DFT results

r2SCAN run on MgO4Se in Pnma, orthorhombic finished: phonon contribution to the entropy (T = 50 K) = 6.0 J/(mol K), phonon contribution to the entropy (T = 100 K) = 25.8 J/(mol K), phonon contribution to the entropy (T = 200 K) = 69.6 J/(mol K), phonon contribution to the entropy (T = 298 K) = 107.4 J/(mol K), phonon contribution to the entropy (T = 600 K) = 192.6 J/(mol K), phonon contribution to the entropy (T = 1000 K) = 264.0 J/(mol K)
r2SCAN+rVV10 run on vacancy-ordered double perovskite Cl6Rb2Ti in Fm-3m, cubic finished: phonon contribution to the entropy (T = 50 K) = 60.3 J/(mol K), phonon contribution to the entropy (T = 100 K) = 144.9 J/(mol K), phonon contribution to the entropy (T = 200 K) = 268.2 J/(mol K), phonon contribution to the entropy (T = 298 K) = 350.1 J/(mol K), phonon contribution to the entropy (T = 600 K) = 502.2 J/(mol K), phonon contribution to the entropy (T = 1000 K) = 615.6 J/(mol K)
r2SCAN run on AlBa2NbO6 in Fm-3m, cubic finished: phonon contribution to the entropy (T = 50 K) = 10 J/(mol K), phonon contribution to the entropy (T = 100 K) = 45 J/(mol K), phonon contribution to the entropy (T = 200 K) = 126 J/(mol K), phonon contribution to the entropy (T = 298 K) = 198 J/(mol K), phonon contribution to the entropy (T = 600 K) = 350 J/(mol K), phonon contribution to the entropy (T = 1000 K) = 473 J/(mol K)
r2SCAN+rVV10 run on AsBaLi in P-6m2, hexagonal finished: phonon contribution to the entropy (T = 50 K) = 15.9 J/(mol K), phonon contribution to the entropy (T = 100 K) = 42.0 J/(mol K), phonon contribution to the entropy (T = 200 K) = 80.4 J/(mol K), phonon contribution to the entropy (T = 298 K) = 106.8 J/(mol K), phonon contribution to the entropy (T = 600 K) = 156.9 J/(mol K), phonon contribution to the entropy (T = 1000 K) = 194.4 J/(mol K)
r2SCAN+rVV10 run on C5H12ClNO2 in P21, monoclinic finished: phonon contribution to the entropy (T = 50 K) = 29 J/(mol K), phonon contribution to the entropy (T = 100 K) = 78 J/(mol K), phonon contribution to the entropy (T = 200 K) = 158 J/(mol K), phonon contribution to the entropy (T = 298 K) = 225 J/(mol K), phonon contribution to the entropy (T = 600 K) = 393 J/(mol K), phonon contribution to the entropy (T = 1000 K) = 569 J/(mol K)
r2SCAN+U run on PrMnGeO5 in P-1 finished: phonon contribution to the entropy (T = 50 K) = 8.8 J/(mol K), phonon contribution to the entropy (T = 100 K) = 36.8 J/(mol K), phonon contribution to the entropy (T = 200 K) = 100.0 J/(mol K), phonon contribution to the entropy (T = 298 K) = 154.4 J/(mol K), phonon contribution to the entropy (T = 600 K) = 272.8 J/(mol K), phonon contribution to the entropy (T = 1000 K) = 369.6 J/(mol K)
r2SCAN run on KAuO2 in Pmmm finished: phonon contribution to the entropy (T = 50 K) = 13.2 J/(mol K), phonon contribution to the entropy (T = 100 K) = 37.2 J/(mol K), phonon contribution to the entropy (T = 200 K) = 76.8 J/(mol K), phonon contribution to the entropy (T = 298 K) = 107.2 J/(mol K), phonon contribution to the entropy (T = 600 K) = 169.6 J/(mol K), phonon contribution to the entropy (T = 1000 K) = 218.8 J/(mol K)
r2SCAN run on Ag2SeO4 in I-42m finished: phonon contribution to the entropy (T = 50 K) = 43.4 J/(mol K), phonon contribution to the entropy (T = 100 K) = 93.1 J/(mol K), phonon contribution to the entropy (T = 200 K) = 165.2 J/(mol K), phonon contribution to the entropy (T = 298 K) = 217.0 J/(mol K), phonon contribution to the entropy (T = 600 K) = 323.4 J/(mol K), phonon contribution to the entropy (T = 1000 K) = 408.8 J/(mol K) [lab value: Ag2SeO4 (Fddd): standard entropy = 202 J/(mol K) (298.15 K)]
r2SCAN run on AsBaBiO5 in P-1, triclinic finished: phonon contribution to the entropy (T = 50 K) = 26.4 J/(mol K), phonon contribution to the entropy (T = 100 K) = 71.2 J/(mol K), phonon contribution to the entropy (T = 200 K) = 146.4 J/(mol K), phonon contribution to the entropy (T = 298 K) = 204.8 J/(mol K), phonon contribution to the entropy (T = 600 K) = 325.6 J/(mol K), phonon contribution to the entropy (T = 1000 K) = 423.2 J/(mol K)
r2SCAN+rVV10 run on MnTe5Zn4 in I-4, tetragonal finished: phonon contribution to the entropy (T = 50 K) = 69 J/(mol K), phonon contribution to the entropy (T = 100 K) = 170 J/(mol K), phonon contribution to the entropy (T = 200 K) = 316 J/(mol K), phonon contribution to the entropy (T = 298 K) = 410 J/(mol K), phonon contribution to the entropy (T = 600 K) = 581 J/(mol K), phonon contribution to the entropy (T = 1000 K) = 708 J/(mol K)
r2SCAN run on ε-Fe2N finished: phonon contribution to the entropy (T = 50 K) = 3.3 J/(mol K), phonon contribution to the entropy (T = 100 K) = 16.5 J/(mol K), phonon contribution to the entropy (T = 200 K) = 45.0 J/(mol K), phonon contribution to the entropy (T = 298 K) = 68.1 J/(mol K), phonon contribution to the entropy (T = 600 K) = 115.2 J/(mol K), phonon contribution to the entropy (T = 1000 K) = 152.4 J/(mol K) [lab value: Fe2N (phase not stated): standard entropy = 101.3 J/(mol K) (298 K)]
r2SCAN+U run on Mg14NiO16V in P4/mmm, tetragonal finished: phonon contribution to the entropy (T = 50 K) = 6 J/(mol K), phonon contribution to the entropy (T = 100 K) = 48 J/(mol K), phonon contribution to the entropy (T = 200 K) = 240 J/(mol K), phonon contribution to the entropy (T = 298 K) = 445 J/(mol K), phonon contribution to the entropy (T = 600 K) = 918 J/(mol K), phonon contribution to the entropy (T = 1000 K) = 1309 J/(mol K)
r2SCAN run on F6GeK2 in P63mc, hexagonal finished: phonon contribution to the entropy (T = 50 K) = 30.6 J/(mol K), phonon contribution to the entropy (T = 100 K) = 86.4 J/(mol K), phonon contribution to the entropy (T = 200 K) = 179.1 J/(mol K), phonon contribution to the entropy (T = 298 K) = 249.3 J/(mol K), phonon contribution to the entropy (T = 600 K) = 391.5 J/(mol K), phonon contribution to the entropy (T = 1000 K) = 502.2 J/(mol K)
r2SCAN+U run on BaGd2NiO5 in Immm, orthorhombic finished: phonon contribution to the entropy (T = 50 K) = 20.7 J/(mol K), phonon contribution to the entropy (T = 100 K) = 69.3 J/(mol K), phonon contribution to the entropy (T = 200 K) = 161.1 J/(mol K), phonon contribution to the entropy (T = 298 K) = 232.2 J/(mol K), phonon contribution to the entropy (T = 600 K) = 375.3 J/(mol K), phonon contribution to the entropy (T = 1000 K) = 486.0 J/(mol K)
r2SCAN+rVV10 run on AsP3 in Pm, monoclinic finished: phonon contribution to the entropy (T = 50 K) = 7.6 J/(mol K), phonon contribution to the entropy (T = 100 K) = 29.2 J/(mol K), phonon contribution to the entropy (T = 200 K) = 72.8 J/(mol K), phonon contribution to the entropy (T = 298 K) = 106.4 J/(mol K), phonon contribution to the entropy (T = 600 K) = 171.6 J/(mol K), phonon contribution to the entropy (T = 1000 K) = 221.6 J/(mol K)
r2SCAN+rVV10 run on orthorhombic As finished: phonon contribution to the entropy (T = 50 K) = 5.1 J/(mol K), phonon contribution to the entropy (T = 100 K) = 13.3 J/(mol K), phonon contribution to the entropy (T = 200 K) = 26.7 J/(mol K), phonon contribution to the entropy (T = 298 K) = 35.8 J/(mol K), phonon contribution to the entropy (T = 600 K) = 52.6 J/(mol K), phonon contribution to the entropy (T = 1000 K) = 65.3 J/(mol K) [lab value: As (α gray metal): standard entropy = 8.4 cal/(mol K) (298 K)]
r2SCAN+U run on alpha-quartz-type FeO4P finished: phonon contribution to the entropy (T = 50 K) = 13.8 J/(mol K), phonon contribution to the entropy (T = 100 K) = 35.4 J/(mol K), phonon contribution to the entropy (T = 200 K) = 76.2 J/(mol K), phonon contribution to the entropy (T = 298 K) = 111.0 J/(mol K), phonon contribution to the entropy (T = 600 K) = 190.8 J/(mol K), phonon contribution to the entropy (T = 1000 K) = 260.4 J/(mol K) [lab value: standard entropy = 122.2 J/(mol K) (298.15 K, PPMS calorimetry)]
r2SCAN+rVV10 run on Cs4TeSe in P4/mmm finished: phonon contribution to the entropy (T = 50 K) = 101.4 J/(mol K), phonon contribution to the entropy (T = 100 K) = 191.4 J/(mol K), phonon contribution to the entropy (T = 200 K) = 291.6 J/(mol K), phonon contribution to the entropy (T = 298 K) = 350.4 J/(mol K), phonon contribution to the entropy (T = 600 K) = 454.8 J/(mol K), phonon contribution to the entropy (T = 1000 K) = 531.0 J/(mol K)
r2SCAN+rVV10 run on FLaSe in Pnma, orthorhombic finished: phonon contribution to the entropy (T = 50 K) = 14.7 J/(mol K), phonon contribution to the entropy (T = 100 K) = 41.1 J/(mol K), phonon contribution to the entropy (T = 200 K) = 81.3 J/(mol K), phonon contribution to the entropy (T = 298 K) = 108.3 J/(mol K), phonon contribution to the entropy (T = 600 K) = 159.0 J/(mol K), phonon contribution to the entropy (T = 1000 K) = 196.8 J/(mol K)
r2SCAN+rVV10 run on ordered MgTe0.75Se0.25 in P-4m2, tetragonal finished: phonon contribution to the entropy (T = 50 K) = 12.2 J/(mol K), phonon contribution to the entropy (T = 100 K) = 28.8 J/(mol K), phonon contribution to the entropy (T = 200 K) = 55.0 J/(mol K), phonon contribution to the entropy (T = 298 K) = 72.8 J/(mol K), phonon contribution to the entropy (T = 600 K) = 106.4 J/(mol K), phonon contribution to the entropy (T = 1000 K) = 131.6 J/(mol K)
r2SCAN run on FeH8Mg2Sr in P-3m1, trigonal finished: phonon contribution to the entropy (T = 50 K) = 8 J/(mol K), phonon contribution to the entropy (T = 100 K) = 34 J/(mol K), phonon contribution to the entropy (T = 200 K) = 86 J/(mol K), phonon contribution to the entropy (T = 298 K) = 134 J/(mol K), phonon contribution to the entropy (T = 600 K) = 258 J/(mol K), phonon contribution to the entropy (T = 1000 K) = 380 J/(mol K)
r2SCAN+rVV10 run on La2Se3 in Pnma finished: phonon contribution to the entropy (T = 50 K) = 25.5 J/(mol K), phonon contribution to the entropy (T = 100 K) = 78.0 J/(mol K), phonon contribution to the entropy (T = 200 K) = 153.0 J/(mol K), phonon contribution to the entropy (T = 298 K) = 200.0 J/(mol K), phonon contribution to the entropy (T = 600 K) = 286.0 J/(mol K), phonon contribution to the entropy (T = 1000 K) = 349.5 J/(mol K) [lab value: La2Se3 (I-43d): standard entropy = 202.3 J/(mol K) (298 K)]
r2SCAN+U+rVV10 run on Ni(NO3)2·2H2O in P21/c, monoclinic finished: phonon contribution to the entropy (T = 50 K) = 15 J/(mol K), phonon contribution to the entropy (T = 100 K) = 58 J/(mol K), phonon contribution to the entropy (T = 200 K) = 148 J/(mol K), phonon contribution to the entropy (T = 298 K) = 222 J/(mol K), phonon contribution to the entropy (T = 600 K) = 393 J/(mol K), phonon contribution to the entropy (T = 1000 K) = 546 J/(mol K)
r2SCAN run on BeGeN2 in Pna21, orthorhombic finished: phonon contribution to the entropy (T = 50 K) = 0.8 J/(mol K), phonon contribution to the entropy (T = 100 K) = 5.6 J/(mol K), phonon contribution to the entropy (T = 200 K) = 22.0 J/(mol K), phonon contribution to the entropy (T = 298 K) = 40.8 J/(mol K), phonon contribution to the entropy (T = 600 K) = 92.0 J/(mol K), phonon contribution to the entropy (T = 1000 K) = 138.0 J/(mol K)
r2SCAN+rVV10 run on PbIF in P4/nmm finished: phonon contribution to the entropy (T = 50 K) = 29.7 J/(mol K), phonon contribution to the entropy (T = 100 K) = 64.2 J/(mol K), phonon contribution to the entropy (T = 200 K) = 109.2 J/(mol K), phonon contribution to the entropy (T = 298 K) = 137.7 J/(mol K), phonon contribution to the entropy (T = 600 K) = 189.3 J/(mol K), phonon contribution to the entropy (T = 1000 K) = 227.1 J/(mol K)
r2SCAN+rVV10 run on MnS2Se4V2 in R3m, rhombohedral finished: phonon contribution to the entropy (T = 50 K) = 21.6 J/(mol K), phonon contribution to the entropy (T = 100 K) = 80.1 J/(mol K), phonon contribution to the entropy (T = 200 K) = 189.9 J/(mol K), phonon contribution to the entropy (T = 298 K) = 268.2 J/(mol K), phonon contribution to the entropy (T = 600 K) = 418.5 J/(mol K), phonon contribution to the entropy (T = 1000 K) = 531.0 J/(mol K)
r2SCAN+rVV10 run on C2CaF6O6S2 in R-3, rhombohedral finished: phonon contribution to the entropy (T = 50 K) = 75 J/(mol K), phonon contribution to the entropy (T = 100 K) = 153 J/(mol K), phonon contribution to the entropy (T = 200 K) = 275 J/(mol K), phonon contribution to the entropy (T = 298 K) = 372 J/(mol K), phonon contribution to the entropy (T = 600 K) = 593 J/(mol K), phonon contribution to the entropy (T = 1000 K) = 785 J/(mol K)
r2SCAN run on hexagonal Li2O2 finished: phonon contribution to the entropy (T = 50 K) = 0.8 J/(mol K), phonon contribution to the entropy (T = 100 K) = 7.6 J/(mol K), phonon contribution to the entropy (T = 200 K) = 33.2 J/(mol K), phonon contribution to the entropy (T = 298 K) = 58.8 J/(mol K), phonon contribution to the entropy (T = 600 K) = 117.2 J/(mol K), phonon contribution to the entropy (T = 1000 K) = 165.2 J/(mol K) [lab value: standard entropy = 56.48 J/(mol K) (298 K)]
r2SCAN run on Cu2Te2O5Cl2 in P-4 finished: phonon contribution to the entropy (T = 50 K) = 36 J/(mol K), phonon contribution to the entropy (T = 100 K) = 101 J/(mol K), phonon contribution to the entropy (T = 200 K) = 210 J/(mol K), phonon contribution to the entropy (T = 298 K) = 293 J/(mol K), phonon contribution to the entropy (T = 600 K) = 463 J/(mol K), phonon contribution to the entropy (T = 1000 K) = 598 J/(mol K)
r2SCAN run on stannite Cu2GeSe4Zn in I-42m, tetragonal finished: phonon contribution to the entropy (T = 50 K) = 39.2 J/(mol K), phonon contribution to the entropy (T = 100 K) = 108.8 J/(mol K), phonon contribution to the entropy (T = 200 K) = 219.2 J/(mol K), phonon contribution to the entropy (T = 298 K) = 292.8 J/(mol K), phonon contribution to the entropy (T = 600 K) = 428.8 J/(mol K), phonon contribution to the entropy (T = 1000 K) = 529.6 J/(mol K)
r2SCAN run on stannite Cu2FeS4Sn finished: phonon contribution to the entropy (T = 50 K) = 30.4 J/(mol K), phonon contribution to the entropy (T = 100 K) = 85.6 J/(mol K), phonon contribution to the entropy (T = 200 K) = 182.4 J/(mol K), phonon contribution to the entropy (T = 298 K) = 251.2 J/(mol K), phonon contribution to the entropy (T = 600 K) = 384.0 J/(mol K), phonon contribution to the entropy (T = 1000 K) = 484.8 J/(mol K)
r2SCAN run on AgGa5Se4S4 in P-42m finished: phonon contribution to the entropy (T = 50 K) = 63 J/(mol K), phonon contribution to the entropy (T = 100 K) = 168 J/(mol K), phonon contribution to the entropy (T = 200 K) = 343 J/(mol K), phonon contribution to the entropy (T = 298 K) = 466 J/(mol K), phonon contribution to the entropy (T = 600 K) = 700 J/(mol K), phonon contribution to the entropy (T = 1000 K) = 876 J/(mol K)